Simulation summary

With PET-OMat-S (machine-learned potential), we obtain for Nb3W2Mo (P2/m) (+0.75% uniaxial strain along [001]) a lowest optical phonon at the zone centre (negative if imaginary) of 101.1 cm⁻¹.
Calculations on Sr₁₁LaFe₆Mo₆O₃₆ (#1) with r2SCAN+U yield a shear modulus of 60.9 GPa, a Young's modulus of 163 GPa, a Poisson ratio of 0.34, a density of 5.78 g/cm³, a hydrostatic bulk modulus of 166 GPa and a universal anisotropy index of 1.2.
With LDA, we obtain for half-Heusler HfPtGe a lowest optical phonon at the zone centre (negative if imaginary) of 176.7 cm⁻¹.
Calculations on La₄P₂Br₃ (#164) with isotropic Eliashberg theory in PBEsol yield a superconducting temperature by isotropic Eliashberg theory of 0.3 K.
Calculations on rhombohedral CsGeBr₃ with r2SCAN + SOC yield a undoped Seebeck coefficient (a, 600 K) of 390 μV/K, a undoped Seebeck coefficient (a, 900 K) of 194 μV/K, a undoped Seebeck coefficient (c, 600 K) of 374 μV/K and a undoped Seebeck coefficient (c, 900 K) of 226 μV/K.
With r²SCAN, we obtain for Sr₃Pt₇Zn₂ (#166) a states at the Fermi level per eV per atom of its element (Sr 4d) of 0.25, a states at the Fermi level per eV per atom of its element (Pt 5d) of 0.39 and a states at the Fermi level per eV per atom of its element (Zn 3d) of 0.011.
With r²SCAN, we obtain for RbC₉ (#194) a formation energy of -0.04 eV/atom.
With r²SCAN, we obtain for CuZn₃InS₅ (011) (#1) a surface energy of 0.48 J/m2.
Calculations on CuGa₃P₂Se₂ (#115) with r²SCAN yield a rms displacement at 298 K (Cu, c) of 0.123 Å, a rms displacement at 298 K (Cu, perpendicular to c) of 0.124 Å, a rms displacement at 298 K (Ga, c) of 0.090 Å, a rms displacement at 298 K (Ga, perpendicular to c) of 0.087 Å, a rms displacement at 298 K (P, c) of 0.084 Å and a rms displacement at 298 K (P, perpendicular to c) of 0.080 Å.
With r2SCAN+DMFT at 600 K, we obtain for KSbO3-type Bi₃Ru₃O₁₁ a magnetic ions' share of the states at the poorer edge of the gap by DMFT, taken as 0 if there is no gap or a wide band sets it of 0.00 %.
With r²SCAN, we obtain for UHg₂ (112̄0) (#191) (10.1 Å slab) a work function of 4.06 eV.
With r²SCAN, we obtain for Sr₄RhPt (001) (#15) (5.6 Å slab) a calculated band gap of 0.00 eV.
In experiments on Li8SiO6 (P63cm), the volume is 9.03 Å³/atom (diffraction). With r²SCAN, we obtain for Li₈SiO₆ (#185) a volume of 8.9 Å³/atom.
With r2SCAN+rVV10, we obtain for RbRe₃Br₁₀ (#12) a bulk modulus of 16 GPa.
With HSE06 + SOC, we obtain for the AlAs₁₋ₓSbₓ (x = 0.5625)/GaAs₁₋ₓSbₓ (x = 0.625) heterojunction on a (001) InP substrate an electron barrier from the first layer into the second of -0.318 eV, a hole barrier from the first layer into the second of -0.514 eV, a calculated first layer's gap of 1.480 eV and a calculated second layer's gap of 0.648 eV.
With r²SCAN, we obtain for Sr₂Pd₆Si (#166) a nearest neighbours (Pd–Si) of 2.39 Å and a nearest neighbours (Sr–Pd) of 3.01 Å.
Calculations on interstitial antimony in ordered In₀.₂₅Al₀.₇₅Sb (#215) (at the chemical potential limit most favorable to the defect) with r2SCAN+rVV10 with HSE06 band edges yield a formation energy with Fermi level at valence band top (charge +3) of 2.40 eV, a formation energy with Fermi level at valence band top (charge +2) of 2.60 eV, a formation energy with Fermi level at valence band top (charge +1) of 2.38 eV, a formation energy with Fermi level at valence band top (charge 0) of 3.16 eV, a formation energy with Fermi level at valence band top (charge -1) of 4.07 eV and a formation energy with Fermi level at valence band top (charge -2) of 6.49 eV.
Calculations on interstitial lutetium in Lu₂WO₆ (#19) (at the chemical potential limit most favorable to the defect) with r2SCAN with HSE06 band edges (remark: further charges may be stable) yield a formation energy with Fermi level at valence band top (charge +3) of -7.19 eV, a formation energy with Fermi level at valence band top (charge +2) of -3.51 eV and a formation energy with Fermi level at valence band top (charge +1) of 0.52 eV.
With r2SCAN with HSE06 band edges, we obtain for the Rh₂Si/diamond(001) interface (remark: this method failed its lab check) an electron barrier of 4.48 eV and a hole barrier of 0.81 eV.
Experimentally, OsSb2 (Pnnm) has a band gap of 0.2 eV. Calculations on marcasite-type OsSb₂ (geometry: r2SCAN) with an optimally tuned hybrid with spin-orbit coupling yield a calculated band gap of 0.63 eV.
With HSE06 + SOC, we obtain for electrons in Ag2BiScSe4 (P2/m) a highest power factor over relaxation time (300 K) of 19 ×10¹⁰ W/(m K² s), a highest power factor over relaxation time (600 K) of 49 ×10¹⁰ W/(m K² s) and a highest power factor over relaxation time (900 K) of 71 ×10¹⁰ W/(m K² s).
With r2SCAN+rVV10, we obtain for RbCu₂ICl₂ (#11) an electron density of states mass of 0.41 m_e, an effective density of conduction states at 300 K of 6.7e+18 per cm³, a distance to the next conduction band of 1.16 eV, a hole mass of 6.2 m_e, a hole density of states mass of 6.2 m_e and an effective density of valence states at 300 K of 3.9e+20 per cm³.
With r²SCAN, we obtain for the (01-11) surface of Lu2O2S (P-3m1) a surface ionization energy of 5.49 eV.
With r²SCAN, we obtain for Au₈Zn₂Al (#12) a field gradient Vzz (Zn) of -3.75 ×10²¹ V/m², a field gradient's asymmetry (Zn) of 0.80, a quadrupole coupling size (Zn) of 11.1 MHz, a highest NQR line (Zn) of 3.02 MHz, a field gradient Vzz (Al) of 2.16 ×10²¹ V/m² and a field gradient's asymmetry (Al) of 0.82.